Computed values

formula & space group & case & method & result & observed \\
\hline
PdHf2 & #139 & under biaxial strain of -1% in the (001) plane & r²SCAN & average volume per atom 19 Å^3/atom & unstrained PdHf2 (I4/mmm): volume = 19.48 Å³/atom (diffraction) \\
V5Mo7P4 & C2 & - & r²SCAN & signed spin polarisation of the current (majority +, minority −) 0.0 %; minimum plasma frequency over all directions 1.79 eV; maximum plasma frequency over all directions 1.95 eV; resistivity × mean free path (ρλ) 35.2 10⁻¹⁶ Ω m²; ρλ along the best axis 32.8 10⁻¹⁶ Ω m²; (ρλ)_max (worst axis) 37.4 10⁻¹⁶ Ω m² & - \\
V2CoO5 & #15 & - & r2SCAN+U & formation energy per atom -2.1 eV atom⁻¹ & - \\
PdP2 & #15 & - & PET-OMAD, Reuss's bound at 300 K (on a structure that the potential relaxed and DFT didn't) & MLIP-predicted bulk modulus (Reuss average) at 300 K 101 GPa & - \\
L12 Ag3Mg & - & - & PBEsol & a-axis lattice constant 4.079 Å; D_calc 8.516 g cm⁻³; avg. NN distance r_NN 2.884 Å; d_min(Ag–first shell) 2.884 Å; d_max from Ag to its first coordination shell 2.884 Å & a = 4.109 Å (diffraction) \\
Ir3LuB2 & #191 & - & r²SCAN & D_calc 16.25 g cm⁻³; E_coh 7.08 eV atom⁻¹; N(E_F) 0.30 per eV per atom & - \\
Nb2IrCuO8 & #44 & - & r²SCAN & magnetization M 0.2 μ_B/atom & - \\
AlAs & - & under biaxial strain of +1% in the (111) plane & PET-MAD-S 1.6+D3(BJ) (machine-learned potential) & average κ_L at 300 K 88.09 W m-1 K-1; lattice contribution to the thermal conductivity normal to the c axis at 300 K 88.20 W m-1 K-1; lattice thermal conductivity in the c direction at 300 K 87.87 W m-1 K-1; lattice thermal conductivity (κ_xx + κ_yy + κ_zz)/3 at 300 K with one isotope per element 88.09 W m-1 K-1 & unstrained AlAs (F-43m): thermal conductivity = 91 W/(m K) (300 K, handbook value); unstrained AlAs (sphalerite, F-43m): thermal conductivity = 84 W/(m K) (300 K); unstrained AlAs (zincblende, F-43m): thermal conductivity = 91 W/(m K) (298 K) \\
NiFe3Sb3As5 & #6 & - & PBE & D_calc 7.645 g cm⁻³; avg. NN distance r_NN 2.412 Å; a-axis lattice constant 5.441 Å; unit-cell parameter b 3.114 Å; unit-cell edge length c 12.39 Å; angle between the a and c axes of the conventional cell 90.77 ° & - \\
scheelite-type NaO4I & - & - & r²SCAN & calculated smallest direct gap 2.480 eV & - \\
CuNa5PoO2 & #123 & - & r²SCAN & formation energy per atom -1.2 eV atom⁻¹ & - \\
cubic perovskite ZnRbF3 & #221 & - & PBEsol & D_calc 4.990 g cm⁻³; avg. NN distance r_NN 2.222 Å; a-axis lattice constant 4.105 Å; ⟨d⟩ from the Rb site to its 12 NNs 2.902 Å & a = 4.11 Å (cubic perovskite, low-temperature phase) \\
CoBeO3 & #160 & - & r²SCAN & formation energy per atom -1.7 eV atom⁻¹ & - \\
PbFCl-type BiOBr & - & - & r2SCAN+D4 & formation energy per atom -1.3 eV atom⁻¹ & formation enthalpy = -297 kJ/mol \\
RhPdBa2N2 & #47 & - & r²SCAN & average volume per atom 21 Å^3/atom & - \\
Li2AgGe & R-3m & - & r2SCAN+rVV10 & D_calc 5.38 g cm⁻³; ΔE vs. competing phases -30 meV/atom; E_coh 2.93 eV atom⁻¹; N(E_F) 0.14 per eV per atom & - \\
RbCsClI & #99 & under biaxial strain of -3.6% in the (001) plane & PBEsol & electron effective mass 0.38 m_e & - \\
GePN3 & #4 & - & HSE06 & calculated band gap E_g 5.5 eV & - \\
Heusler SnMnRh2 & #225 & - & r²SCAN & D_calc 10.31 g cm⁻³; E_coh 4.94 eV atom⁻¹; N(E_F) 0.29 per eV per atom & - \\
wurtzite AlN & P63mc & - & r2SCAN+D3(BJ) & electron effective mass 0.31 m_e & - \\
H6Si5O2F4 & P1 & - & HSE06 & calculated E_g (direct) 5.10 eV & - \\
HgAsO3 & P-31m & - & r2SCAN+D4 & formation energy per atom -1.1 eV atom⁻¹ & - \\
A15 V3Si & #223 & - & r²SCAN & average volume per atom 13 Å^3/atom & volume = 13.03 Å³/atom (diffraction) \\
TlOCl & #59 & - & HSE06 & calculated band gap E_g 1.9 eV & - \\